Crystal	Space group	System	Method	Theoretical bandgap energy [eV]	expt.
LaVI₅O₁₆	No. 14	single point on the r2SCAN geometry	PBEsol with its own U and V	3.4	-
bayerite (aluminium hydroxide)	-	-	hybrid DFT (HSE06)	7.6	-
Ra₂UO₄	No. 55	-	hybrid DFT (HSE06)	1.4	-
Pt₂Ag	No. 164	-	HISS	0.0	-
Rb5LaO4	Pmmn	-	hybrid DFT (HSE06)	2.8	-
Cs₂TeO₂F₄	No. 139	at 3 GPa	DFT (r2SCAN)	3.9	-
InGa₃N₃As(010) slab	No. 8	slab thickness = 3.5 Å	optB88-vdW	1.9	-
NpBr₃Cl	No. 51	-	r2SCAN+rVV10	1.3	-
Pd₄NiIn₅(110) slab	No. 123	slab thickness = 6.8 Å	DFT (LDA)	0.0	-
Mg₆TiO₈	No. 212	-	hybrid DFT (HSE06)	5.3	-
Na2AsTe2	P212121	-	hybrid DFT (HSE06)	1.7	-
Li₂LaLuTe₄	No. 10	-	DFT (r2SCAN)	1.4	-
Ti₂Co	No. 139	-	hybrid DFT (HSE06)	0.0	Ti2Co (Fd-3m): band gap 0 eV (a metal, no gap)
Nb₂Co₅ZnB₂	No. 127	-	DFT (r2SCAN)	0.0	-
Ca3Ac2Sb3O14	C2/m	-	hybrid DFT (HSE06)	0.0	-
NbRuWTe₆	No. 8	-	r2SCAN+rVV10	0.2	-
ScAg8Zn2	C2/m	(110) surface, 11.9 Å film	DFT-PBEsol	0.0	-
CuPbSeTe	No. 31	-	hybrid DFT (HSE06)	0.0	-
AlCu₅	No. 10	using the NiCu₅ cell parameters	DFT (r2SCAN)	0.0	-
Li₂Be₂O₃	No. 15	-	hybrid DFT (HSE06)	8.5	-
BaMnSi	No. 129	-	r2SCAN+rVV10	0.0	-
Mg3ZnS4	Pmn21	-	DD-RSH-CAM with spin-orbit coupling	5.2	-
MgTe (magnesium telluride)	No. 131	-	an optimally tuned hybrid with spin-orbit coupling	2.1	MgTe (phase not stated): band gap 3.49 eV
Cs2GeSe3	C2/m	-	hybrid DFT (HSE06)	2.7	-
Cs₂Na₂P₂Se₆	No. 12	-	hybrid DFT (HSE06)	2.4	-
AlBN2	P3m1	at 2 GPa	AM05	4.0	-
RbZnBr₃	No. 36	-	r2SCAN+rVV10	4.1	-
YbAgF₄	No. 140	-	hybrid DFT (HSE06)	3.8	-
HfFe₂P₂	No. 164	-	DFT (r2SCAN)	0.0	-
Ca₂VF₈	No. 12	-	hybrid DFT (HSE06)	3.7	-
BaCaPd	No. 11	-	HISS	0.0	-
HfTi₂O(100) slab	No. 65	slab thickness = 6.9 Å	PBEsol+DMFT	0.0	-